Crystal & Space group & Case & Theory & Result & measured \\
\hline
TlAgPdBr$_5$ & C2/c, No. 15 & - & r²SCAN+rVV10 & average Tl Bader charge 0.71 e; average Ag Bader charge 0.56 e; average Pd Bader charge 0.62 e; average Br Bader charge -0.38 e & - \\
Ti2Pd3Cu4 & C2/m & - & r2SCAN meta-GGA & bulk elastic modulus 173 GPa & - \\
Sn2Ge2Si9C & Cm & - & HISS & ΔH$_{mix}$ relative to Ge$_4$Si$_9$C (Cm) and Sn$_4$Si$_9$C (Cm) 11.26 meV atom⁻¹ & - \\
Ca2Au4SnGe3 & P-4m2 & - & r2SCAN meta-GGA & abs. cross section per particle volume (small sphere in water, 400–700 nm) 20 μm²/μm³; abs. cross section per particle volume (small sphere in water, 700–1350 nm) 6.5 μm²/μm³ & - \\
La$_2$AsSe & P4/mmm, No. 123 & (110) face, d$_{slab}$ = 9.1 Å & r2SCAN meta-GGA & calculated band gap E$_g$ 0.00 eV & - \\
corundum-type Co$_4$Nb$_2$O$_9$ & - & - & r²SCANh & atomic volume 10.8 Å³/atom & volume = 10.93 Å³/atom (297 K, diffraction) \\
Sr2CaIr & Pnma & - & r2SCAN meta-GGA & occupation n_5d per Ir atom 8.9; Ir 5d-band center vs. E$_F$ (occupied states) -1.75 eV & - \\
Cu4Hg2Ge2Te3S5 & Pm & - & PET-OMAD-S+D3(BJ) (machine-learned potential) & largest normal-mode wavenumber at the simulation cell's Brillouin-zone center 356.0 1/cm; ΔH$_{mix}$ relative to Cu$_2$HgGeS$_4$ (Pmn21) and Cu$_2$HgGeTe$_4$ (Pmn21) 29.77 meV atom⁻¹ & - \\
Ba$_2$La$_2$O$_5$ & P4/mmm, No. 123 & - & SevenNet-0 (machine-learned potential) & atomic volume 20.9 Å³/atom & - \\
Ga$_3$AsS$_3$ & Cm, No. 8 & - & r2SCAN meta-GGA & C44 33.6 GPa; C55 20.5 GPa; C66 18.8 GPa; C15 -2.4 GPa; C25 2.6 GPa; C35 -13.3 GPa & - \\
CsLiGeF$_6$ & P312, No. 149 & - & HSE06+BSE & E$_b$^exc of the direct-exciton ground state 3.025 eV; excitation energy of the lowest-lying bright excitonic state 6.406 eV; BSE refractive index at 589 nm 1.488 & - \\
Ba$_2$InSi & Amm2, No. 38 & - & r2SCAN meta-GGA & average imaginary part of the interband relative permittivity (800–2500 nm) 14 & - \\